Simulation summary

Crystal	Symmetry	Functional	Result	experimental value
P3 Sn4	R-3m	r²SCAN	average linear thermal expansion coefficient at 300 K 18.0 10⁻⁶/K; fully quasi-harmonic thermal expansion coefficient at 300 K 21.0 10⁻⁶/K; thermodynamic Gruneisen parameter (300 K) 1.66; isochoric temperature derivative of pressure at 300 K 2.8 MPa/K; ΔV$_{ZP}$/V$_{static}$ 0.48 % of volume; V(300 K) 23.73 A^3/atom	-
B3 Cr5	I4/mcm	r²SCAN	average linear thermal expansion coefficient at 300 K 6.0 10⁻⁶/K; mean α$_{L}$ (300–1000 K) 7.4 10⁻⁶/K; fully quasi-harmonic thermal expansion coefficient at 300 K 6.1 10⁻⁶/K; electronic thermal expansion coefficient α$_{el}$ 0.1 10⁻⁶/K; thermodynamic Gruneisen parameter (300 K) 1.57; isochoric temperature derivative of pressure at 300 K 5.4 MPa/K	linear thermal expansion coefficient = 13.7 10⁻⁶/K (300 to 1300 K)
LaCrO3	R-3c	r2SCAN+U	average linear thermal expansion coefficient at 300 K 7.7 10⁻⁶/K; mean α$_{L}$ (300–1000 K) 9.0 10⁻⁶/K; fully quasi-harmonic thermal expansion coefficient at 300 K 8.1 10⁻⁶/K; thermodynamic Gruneisen parameter (300 K) 1.56; isochoric temperature derivative of pressure at 300 K 4.3 MPa/K; ΔV$_{ZP}$/V$_{static}$ 0.68 % of volume	linear thermal expansion coefficient = 9.2 10⁻⁶/K (rhombohedral)
In1 La3 Ni1 S7	P6$_{3}$	r²SCAN	average linear thermal expansion coefficient at 300 K 9.2 10⁻⁶/K; mean α$_{L}$ (300–1000 K) 9.8 10⁻⁶/K; fully quasi-harmonic thermal expansion coefficient at 300 K 9.5 10⁻⁶/K; thermodynamic Gruneisen parameter (300 K) 0.94; isochoric temperature derivative of pressure at 300 K 1.5 MPa/K; ΔV$_{ZP}$/V$_{static}$ 0.43 % of volume	-
Au3 In3 Sr1	Pmmn	r²SCAN	average linear thermal expansion coefficient at 300 K 18.2 10⁻⁶/K; fully quasi-harmonic thermal expansion coefficient at 300 K 21.0 10⁻⁶/K; thermodynamic Gruneisen parameter (300 K) 2.22; isochoric temperature derivative of pressure at 300 K 3.9 MPa/K; ΔV$_{ZP}$/V$_{static}$ 0.37 % of volume; V(300 K) 23.86 A^3/atom	-
ordered In$_{0.875}$Al$_{0.125}$Sb	F-43m	r2SCAN+rVV10	average linear thermal expansion coefficient at 300 K 5.2 10⁻⁶/K; mean α$_{L}$ (300–1000 K) 5.5 10⁻⁶/K; fully quasi-harmonic thermal expansion coefficient at 300 K 5.3 10⁻⁶/K; thermodynamic Gruneisen parameter (300 K) 0.62; isochoric temperature derivative of pressure at 300 K 0.72 MPa/K; ΔV$_{ZP}$/V$_{static}$ 0.27 % of volume	-
Ca1 Cd1 Ge1	P-62m	r²SCAN	average linear thermal expansion coefficient at 300 K 17.8 10⁻⁶/K; mean α$_{L}$ (300–1000 K) 18.4 10⁻⁶/K; fully quasi-harmonic thermal expansion coefficient at 300 K 19.6 10⁻⁶/K; electronic thermal expansion coefficient α$_{el}$ 0.1 10⁻⁶/K; thermodynamic Gruneisen parameter (300 K) 1.68; isochoric temperature derivative of pressure at 300 K 2.9 MPa/K	-
O4 W1 Zn1	P2/c	r²SCAN	average linear thermal expansion coefficient at 300 K 8.7 10⁻⁶/K; mean α$_{L}$ (300–1000 K) 9.9 10⁻⁶/K; fully quasi-harmonic thermal expansion coefficient at 300 K 9.4 10⁻⁶/K; thermodynamic Gruneisen parameter (300 K) 1.42; isochoric temperature derivative of pressure at 300 K 4.0 MPa/K; ΔV$_{ZP}$/V$_{static}$ 0.64 % of volume	linear thermal expansion coefficient = 8 10⁻⁶/K (powder, along a, 300 K, synchrotron and neutron diffraction)
orthorhombic MnAl$_{6}$	-	r²SCAN	average linear thermal expansion coefficient at 300 K 16.1 10⁻⁶/K; fully quasi-harmonic thermal expansion coefficient at 300 K 17.4 10⁻⁶/K; electronic thermal expansion coefficient α$_{el}$ 0.1 10⁻⁶/K; thermodynamic Gruneisen parameter (300 K) 1.75; isochoric temperature derivative of pressure at 300 K 4.2 MPa/K; ΔV$_{ZP}$/V$_{static}$ 0.93 % of volume	-
TiSn7O16	Immm	r²SCAN	average linear thermal expansion coefficient at 300 K 3.9 10⁻⁶/K; mean α$_{L}$ (300–1000 K) 5.2 10⁻⁶/K; fully quasi-harmonic thermal expansion coefficient at 300 K 4.0 10⁻⁶/K; thermodynamic Gruneisen parameter (300 K) 0.91; isochoric temperature derivative of pressure at 300 K 2.3 MPa/K; ΔV$_{ZP}$/V$_{static}$ 0.61 % of volume	-
α-Ga4GeO8	C2/m	r²SCAN	average linear thermal expansion coefficient at 300 K 4.6 10⁻⁶/K; mean α$_{L}$ (300–1000 K) 6.1 10⁻⁶/K; fully quasi-harmonic thermal expansion coefficient at 300 K 4.6 10⁻⁶/K; thermodynamic Gruneisen parameter (300 K) 0.82; isochoric temperature derivative of pressure at 300 K 2.2 MPa/K; ΔV$_{ZP}$/V$_{static}$ 0.70 % of volume	-
Ni1 O6 Pt1 Sr3	R-3c	r2SCAN+U	average linear thermal expansion coefficient at 300 K 12.5 10⁻⁶/K; mean α$_{L}$ (300–1000 K) 13.7 10⁻⁶/K; fully quasi-harmonic thermal expansion coefficient at 300 K 13.3 10⁻⁶/K; thermodynamic Gruneisen parameter (300 K) 1.74; isochoric temperature derivative of pressure at 300 K 4.4 MPa/K; ΔV$_{ZP}$/V$_{static}$ 0.75 % of volume	-
ordered Zr$_{0.25}$Ti$_{0.75}$N	Pm-3m	r²SCAN	average linear thermal expansion coefficient at 300 K 8.8 10⁻⁶/K; mean α$_{L}$ (300–1000 K) 10.2 10⁻⁶/K; fully quasi-harmonic thermal expansion coefficient at 300 K 9.4 10⁻⁶/K; electronic thermal expansion coefficient α$_{el}$ 0.1 10⁻⁶/K; thermodynamic Gruneisen parameter (300 K) 2.27; isochoric temperature derivative of pressure at 300 K 7.2 MPa/K	-
Ti3Co20B6	Fm-3m	r²SCAN	average linear thermal expansion coefficient at 300 K 9.2 10⁻⁶/K; mean α$_{L}$ (300–1000 K) 10.3 10⁻⁶/K; fully quasi-harmonic thermal expansion coefficient at 300 K 9.6 10⁻⁶/K; thermodynamic Gruneisen parameter (300 K) 1.71; isochoric temperature derivative of pressure at 300 K 6.2 MPa/K; ΔV$_{ZP}$/V$_{static}$ 0.68 % of volume	-